Task: estimate the HSE06+D3 result for rock-salt GaN.
Answer: heat of formation -0.3 eV atom⁻¹
Measurements on GaN (P63mc) find a formation enthalpy of -160 kJ/mol (298 K, thermochemical tables).

Task: estimate the r2SCAN meta-GGA result for tetragonal V4Cr3Rh (P4/mmm, tetragonal).
Answer: local magnetic moment on V -1.06 Bohr magnetons and local magnetic moment on Rh 0.20 Bohr magnetons

Task: estimate the r²SCAN + spin-orbit coupling result for cubic MgRh2Bi (Fm-3m, cubic).
Answer: Rh orbital moment for magnetization along the a axis 0.056 Bohr magnetons

Task: estimate the r2SCAN meta-GGA result for orthorhombic CaNi2Al4 (Pnma, orthorhombic).
Answer: R(450 nm) 47 %, R(550 nm) 48 %, R(633 nm) 62 % and R(650 nm) 65 %

Task: estimate the r2SCAN meta-GGA result for monoclinic Y3CuSe6 (P21/m, monoclinic).
Answer: electron effective mass 0.15 m_0

Task: estimate the r²SCAN, corrected for spin-orbit coupling result for B1 CaTe.
Answer: calculated E_gap 1.7 eV
In experiments on it, the optical gap is 4.1 eV.

Q: What does HSE06 hybrid DFT give for AgCrSnSe3 (Cmcm)?
A: The calculated E_gap is 1.0 eV.

Task: estimate the r2SCAN meta-GGA result for Cr2Pt9Sb (P4/mmm).
Answer: Cr 3d partial density of states at the Fermi level per eV per Cr atom 1.57, Pt 5d partial density of states at the Fermi level per eV per Pt atom 0.89, Sb 5s partial density of states at the Fermi level per eV per Sb atom 0.062 and Sb 5p partial density of states at the Fermi level per eV per Sb atom 0.18

Task: estimate the r2SCAN meta-GGA result for orthorhombic La2Cd3Sn3 (Pmmm, orthorhombic).
Answer: width of the energy range where the principal components of Re ε differ in sign 0.00 eV and mean ε2 over 800–2500 nm (interband only, no Drude term) 46

Task: estimate the r2SCAN meta-GGA result for tetragonal Y2NiGa (P4/mmm, tetragonal).
Answer: DOS at the Fermi level 0.49 per eV per atom

Q: What does GFN1-xTB (tight binding) give for NiAs-type AlAs (+1.2% equibiaxial strain in (0001)) (remark: doubtful: it relaxed to a cell whose proportions differ from the given one's by over 8%)?
A: The lowest Γ-point phonon frequency excluding acoustic modes (imaginary reported as negative) is 117.6 1/cm.

Task: estimate the r²SCAN+rVV10 result for hexagonal HfI3 (P63/mcm, hexagonal).
Answer: real relative permittivity (n² − k²) at 633 nm 4.6 and absorptive part ε2 of the complex permittivity for 633 nm light 0.16

Q: What does r2SCAN meta-GGA give for hexagonal Pt3Zn5Sn2 (P63/mmc, hexagonal)?
A: The ρ_calc is 10.68 g/cm3, the signed distance to the hull of all other phases (positive above) is 51 meV/atom, the cohesive energy (E_coh) is 3.52 eV atom⁻¹ and the Fermi-level density of states is 0.31 per eV per atom.

Q: What does r2SCAN meta-GGA give for orthorhombic Pt2RhGe (Fmmm, orthorhombic)?
A: The volume per atom is 15 Å^3/atom.

Task: estimate the r2SCAN meta-GGA result for the (110) surface of tetragonal BaTiO3 (P4mm) (ending in half a plane of O over BaTiO).
Answer: mean of the two principal surface stresses (tension positive) -0.4 N/m

Q: What does r2SCAN meta-GGA give for cubic FeCo2Ir (Fm-3m, cubic)?
A: The total magnetic moment per atom is 2.0 μB/atom.

Task: estimate the rev-vdW-DF2 result for monoclinic N2S3O2 (C2/c, monoclinic).
Answer: volume per atom 17 Å^3/atom

Task: estimate the r²SCAN + spin-orbit coupling result for electrons in KAsO2 (Pbcm).
Answer: S (900 K, doping 1e+18 cm⁻³) -832 μV/K, S (900 K, doping 1e+19 cm⁻³) -634 μV/K, S (900 K, doping 1e+20 cm⁻³) -436 μV/K and S (900 K, doping 1e+21 cm⁻³) -240 μV/K

Q: What does r²SCAN+rVV10 give for monoclinic Sr6Bi2PN (P21/c, monoclinic)?
A: The electron effective mass is 0.14 m_0.

Task: estimate the the study of a defect (r²SCAN+rVV10, against HSE06's band edges) result for the Pd_i defect in cubic In3GaSb4 (P-43m, cubic).
Answer: ΔEf of the defect at midgap under optimal growth conditions for its formation 1.38 eV

Q: What does r2SCAN meta-GGA give for tetragonal NdFe4Al8 (101) (I4/mmm, tetragonal) (NdFe2Al2 termination above Al)?
A: The electron work function is 3.6 eV.

Task: estimate the r²SCAN+rVV10 result for rhombohedral BaSrCuGe (R3m, rhombohedral).
Answer: net magnetisation M of the isolated layer 0.91 μB per formula unit, layer height h from lowest to highest nucleus 4.03 angstrom, layer strain upon isolation from the bulk 1.1 %, repeat distance per layer in the bulk 8.46 angstrom and shortest interlayer contact 4.95 angstrom

Q: What does AM05 give for orthorhombic MoCoPt2 (Pmm2, orthorhombic) (parallel spins)?
A: The DOS near EF (about ±0.4 eV) is 1.016 states/eV per atom, the degree of spin polarisation around EF is -22.76 % and the largest atomic spin magnetic moment is 1.618 Bohr magnetons.

Task: estimate the r2SCAN meta-GGA result for rhombohedral NaSr3NbO6 (R-3c, rhombohedral) (calculated at 300 K).
Answer: intragranular κ_lat along the a axis (grain size 100 nm) 2.8 W/m-K, lattice thermal conductivity κL of an individual 100 nm crystallite along the b axis 2.8 W/m-K and κL ∥ c (within one 100 nm grain) 3.0 W/m-K

Q: What does r2SCAN meta-GGA give for Cr3Si-type Nb3Os?
A: The per-atom electron population of the occupied Nb(4d) states is 4.2, the normalized first moment of the occupied Nb 4d projected density of states about EF is -2.22 eV, the per-atom electron population of the occupied Os(5d) states is 6.8 and the normalized first moment of the occupied Os 5d projected density of states about EF is -2.76 eV.

Q: What does r²SCAN+rVV10 give for orthorhombic Ba2YInS5 (Cmc21, orthorhombic) (calculated at 300 K)?
A: The median speed of heat-carrying phonons along the highest-κ direction is 1.6 km/s and the median phonon lifetime (heat-carrying modes, κ_max direction) is 9.1 ps.

Task: estimate the HSE06 hybrid DFT result for trigonal V4Cr2Mn3 (10-10) (P-3m1, trigonal) (13.9-Å-thick slab).
Answer: electron work function 4.1 eV

Task: estimate the r2SCAN meta-GGA result for hexagonal ScHf3Zr2 (P-62m, hexagonal).
Answer: CIELAB lightness 81, CIE a* -2, colour coordinate b* 1 and C*ab 2

Task: estimate the sX-LDA result for orthorhombic Rb2PdCl3I (110) (Amm2, orthorhombic) (6.2-Å-thick slab).
Answer: VBM depth below vacuum 6.3 eV

Q: What does evGW0@PBEsol give for tetragonal SrCaO2 (I41/amd, tetragonal)?
A: The calculated E_gap is 5.8 eV.

Task: estimate the HSE06 hybrid DFT result for rhombohedral In2Te3 (0001) (R-3c, rhombohedral) (10.0-Å-thick slab).
Answer: calculated E_gap 0.7 eV
In experiments on bulk In2Te3 (α, F-43m), the band gap is 1.12 eV (300 K, electrical).

Q: What does r2SCAN meta-GGA give for trigonal SrScNpO6 (P-31c, trigonal)?
A: The energy above the convex hull is 73 meV/atom, the cohesive energy (E_coh) is 6.21 eV atom⁻¹, the ρ_calc is 5.61 g/cm3 and the energy of formation including the spin-orbit interaction is -3.230 eV atom⁻¹.